Simulation summary

With DFT (PBEsol), we obtain for Ba$_{2}$CoAgN (barium cobalt silver nitride) [#123] a calculated E$_{gap}$ of 0.00 eV. With BEEF-vdW, we obtain for Cd2STe [R3m] (R3m order with 50% unlike pairs) an atomic volume of 31.7 Å^3/atom. With r2SCAN meta-GGA, we obtain for Sc$_{4}$ZrNi$_{5}$ intermetallic [#123] an interband ε$_{2}$ at 0.5 eV of 29, an interband ε$_{2}$ at 0.75 eV of 17, an interband ε$_{2}$ at 1 eV of 16, an interband ε$_{2}$ at 1.25 eV of 11, an interband ε$_{2}$ at 1.5 eV of 7.5 and an interband ε$_{2}$ at 2 eV of 8.4. With DD-r2SCANH with spin-orbit coupling, we obtain for GaSe (gallium selenide) [#187] a calculated E$_{gap}$ of 2.18 eV. Experiment gives it a band gap of 2.03 eV (300 K, quoted from Bube 1960). With r2SCAN+DMFT at 600 K with a fixed double counting, we obtain for Co$_{2}$B (cobalt boride) [#180] (double counting: fixed, kelvin: 600) a spectral weight on magnetic ions normalised to the total at the poorer edge of the DMFT energy gap, assigned 0 if there is no gap or a broad band sets it of 0.00 %. Calculations on Ca$_{2}$Au$_{2}$GaAl$_{3}$ intermetallic [#8] with r2SCAN meta-GGA yield a reflectivity at 450 nm of 58 %, a reflectivity at 550 nm of 53 %, a reflectivity at 633 nm of 55 % and a reflectivity at 650 nm of 54 %. Calculations on MgHg$_{2}$S$_{3}$ (magnesium mercury sulfide) [#9] (uniaxially strained by +2.4% along [010]) with r2SCAN meta-GGA yield a calculated direct band gap of 0.962 eV. With vdW-DF-cx, we obtain for LiICl$_{2}$ [#194] (under an applied pressure of 2 GPa) an average electron effective mass of 0.47 m0. With r2SCAN+rVV10, we obtain for Ba$_{3}$Sr$_{2}$Mg$_{2}$Au$_{4}$ intermetallic [#164] a (ρλ)_max (worst transport axis) of 46.7 ×10⁻¹⁶ Ω m². With r2SCAN meta-GGA, we obtain for Sr$_{3}$Rh$_{7}$P$_{2}$ (strontium rhodium phosphide) [#166] an average atomic basin volume of strontium from Bader analysis of 17.6 Å3, an average atomic basin volume of rhodium from Bader analysis of 20.1 Å3 and an average atomic basin volume of phosphorus from Bader analysis of 12.2 Å3. With r2SCAN+rVV10, we obtain for amorphous zirconium hafnium lanthanum oxide (Hf/(Zr+Hf+La) = 0.3, La/(Zr+Hf+La) = 0.2) (remark: a learned potential made the glass) a mass per unit volume of 6.84 g cm⁻³. Calculations on PtP2O6 [Pmna] with r2SCAN meta-GGA yield an electron effective mass m$_{e}$* along the a direction of 2.3 m0, a conduction-band effective mass along b of 5.5 m0 and a m$_{e}$* along c of 21 m0. Calculations on Sc$_{3}$Ni$_{3}$Zn intermetallic [#63] with r2SCAN meta-GGA yield a net spin moment of 0.00 μ_B/atom. Calculations on Y$_{2}$SnC (yttrium tin carbide) [#194] with HSE06 hybrid DFT yield a density of states within about 0.2 eV of the Fermi energy of 0.271 states/eV per atom. Calculations on Ba$_{7}$SrCa$_{8}$La$_{8}$Bi$_{8}$O$_{48}$ [#22] with r2SCANh yield a calculated band gap with SOC of 3.80 eV, a theoretical density of 6.66 g cm⁻³ and a formation energy with respect to competing phases of 21 meV per atom. With HSE06 hybrid DFT, we obtain for Ba$_{2}$LaSbO$_{6}$ [#12] a calculated minimum direct band gap of 5.83 eV, a calculated band gap with SOC of 5.81 eV and a calculated direct gap E$_{g}$,dir with spin-orbit coupling included of 5.83 eV. With HSE06 hybrid DFT, we obtain for Ba$_{3}$MoN$_{4}$ (barium molybdenum nitride) [#61] a calculated E$_{gap}$ of 2.80 eV. Calculations on La$_{6}$Mg$_{2}$N (lanthanum magnesium nitride) [#225] with r2SCAN meta-GGA yield a plasma frequency ω$_{p}$ of 2.80 eV, a Fermi-surface rms average of v$_{F}$ of 3.28 ×10⁵ m/s, a product of electrical resistivity ρ and carrier mean free path λ of 22.6 ×10⁻¹⁶ Ω m² and a degree of spin polarization of the current of 3 %. With SevenNet-0 (machine-learned potential), we obtain for Rb$_{2}$Ca$_{2}$SbBi [#99] (remark: doubtful: it relaxed to a cell whose proportions differ from the given one's by over 8%) an atomic volume of 43.4 Å^3/atom. With DFT-LDA, we obtain for FeCo5 [P-62m] (remark: doubtful: it includes the strain energy of another functional's geometry) a formation energy of 0.04 eV per atom. Calculations on ZnTiF$_{6}$ (zinc titanium fluoride) [#225] (biaxial ε$_{∥}$ = -3%, (001) plane) with DFT (PBEsol) yield an atomic volume of 13.9 Å^3/atom. Calculations on the Mg$_\text{La}$ defect in TlLaGeSe$_{4}$ [#61] with r2SCAN+rVV10 with HSE06 band edges yield a no-phonon line energy for electron trapping by the defect in charge state 0 of 1.66 eV, an E$_{rel}$ (e⁻ capture at q = 0) of 0.72 eV, a mean phonon energy ħω for electron capture at q = 0 of 16 meV, a lower bound on the HR factor for electron capture at charge 0 of 44.1, a classical CC-diagram barrier to nonradiative electron trapping by a defect of charge 0 of 0.31 eV and a peak emission energy E$_{em}$ for electron capture at charge 0 (if radiative) of 0.95 eV. With HSE06 hybrid DFT, we obtain for the S$_\text{O}$ defect (site 3 of 3) in CaLa$_{2}$ZrO$_{6}$ (calcium lanthanum zirconium oxide) [#14] (sublattice concentration 1/24) a calculated largest spacing between adjacent energy levels near the Fermi level of 5.525 eV and a calculated HOMO-LUMO gap of 5.525 eV. Calculations on KVO$_{2}$(HPO$_{4}$) [#61] with r2SCAN meta-GGA yield a bulk modulus K of 31 GPa.